C44: theory against experiment

Y3Ga5O12 (Ia-3d)
- calculated, PBE+D3: 86.4 GPa
- calculated, DFT-PBE: 84.8 GPa
- calculated, MS2: 89.2 GPa
- calculated, vdW-DF2: 80.9 GPa
- calculated, DFT-HSE06: 95.3 GPa
- calculated, DFT (LDA): 92.8 GPa
- calculated, DFT-PBEsol: 88.19 GPa
- calculated, PBE0: 95.4 GPa
- measured: 95.5 GPa (garnet)
- measured: 95.47 GPa (ultrasonic velocities)
- measured: 95.52 GPa (garnet, single crystal)

C40 VSi2 (P6222)
- calculated, DFT (LDA): 149.3 GPa
- calculated, PET-OMAD-S (machine-learned potential): 124.7 GPa
- calculated, DFT-PBEsol: 140 GPa
- calculated, MACE-MPA-0 (machine-learned potential): 131.8 GPa
- calculated, DFT-r2SCAN: 146 GPa
- calculated, DFT-PBE: 134.4 GPa
- measured: 135.7 GPa (experimental value quoted from Chu et al. 1996)

fcc Ca (Fm-3m)
- calculated, DFT-PBEsol: 13.7 GPa
- calculated, r2SCAN0: 20 GPa
- calculated, PBE0: 19 GPa
- calculated, vdW-DF2: 9.4 GPa
- calculated, DFT (LDA): 12.8 GPa
- calculated, DFT-PBE: 14.53 GPa
- calculated, B3LYP: 15.8 GPa
- calculated, DFT-r2SCAN: 16.7 GPa
- measured: 14 GPa (single crystal)

LuNi2B2C (I4/mmm)
- calculated, DFT-PBE: 56.3 GPa
- calculated, DFT-PBEsol: 59 GPa
- calculated, DFT-HSE06: 65.1 GPa
- calculated, optB88-vdW: 55.4 GPa
- calculated, DFT-r2SCAN: 61.8 GPa
- calculated, PBE0: 67.4 GPa
- calculated, DFT (LDA): 61.7 GPa
- calculated, BEEF-vdW: 53.2 GPa
- measured: 59.7 GPa (77 K, ultrasonic phase method)

β-Si3N4 (P63/m)
- calculated, PET-OMat-S (machine-learned potential): 95.12 GPa
- calculated, DFT-r2SCAN: 109 GPa
- calculated, PET-OMAD-S (machine-learned potential): 83.7 GPa
- calculated, PET-MAD-S 1.6 (machine-learned potential): 106.4 GPa
- calculated, DFT-PBEsol: 96.68 GPa
- calculated, non-SCC DFTB (tight binding): 87.17 GPa
- calculated, DFT-PBE: 99.67 GPa
- calculated, CHGNet 0.3.0 (machine-learned potential): 82.88 GPa
- measured: 117 GPa (β, gas-pressure sintered polycrystal, single-crystal constants derived from X-ray elastic constants via Kröner model, X-ray diffraction)
- measured: 108 GPa (single crystal, Brillouin scattering)
- measured: 124 GPa (β, whiskers)

NiCr2O4 (Fd-3m)
- calculated, DFT-HSE06: 87.7 GPa
- calculated, PBE0: 87.3 GPa
- calculated, DFT-PBEsol: 50.8 GPa
- calculated, DFT-PBE: 61 GPa
- calculated, DFT (LDA): 51.4 GPa
- calculated, LAK: 85.6 GPa
- calculated, AM05: 52.7 GPa
- calculated, r2SCAN0: 91.8 GPa
- measured: 83.5 GPa (spinel)

MgSiO3 ilmenite
- calculated, SCAN: 114 GPa
- calculated, RPBE: 83.6 GPa
- calculated, DFT-r2SCAN: 109 GPa
- calculated, vdW-DF-cx: 102 GPa
- calculated, DFT-HSE06: 106 GPa
- calculated, revTPSS: 104 GPa
- calculated, DFT (LDA): 111 GPa
- calculated, PBE0: 106 GPa
- measured: 104 GPa (single crystal, Brillouin spectroscopy at room conditions)
- measured: 106 GPa (ilmenite structure, 298 K)

Eu3Fe5O12 (Ia-3d)
- calculated, RPBE: 54.5 GPa
- calculated, DFT-HSE06: 75.4 GPa
- calculated, DFT (LDA): 60 GPa
- calculated, DFT-PBE: 55.3 GPa
- calculated, PBE+D3: 56 GPa
- calculated, DFT-r2SCAN: 68.5 GPa
- calculated, r2SCAN+D3: 68.8 GPa
- calculated, DFT-PBEsol: 57.3 GPa
- measured: 76.2 GPa (garnet)